Compound, Space group, Case, measured, Theory, Result
cubic Mn₂FeGa, -, -2% biaxial strain in the (001) plane, "unstrained Mn2FeGa (tetragonal Heusler (D0_22-type), I4/mmm): saturation moment per atom 0.1775 μB (5 K, magnetometry)", DFT-r2SCAN, magnetic moment per atom 1.8 Bohr magnetons per atom
KCu2Au3, P6/mmm, -, -, DFT-r2SCAN, mean atomic volume 19 Å3/atom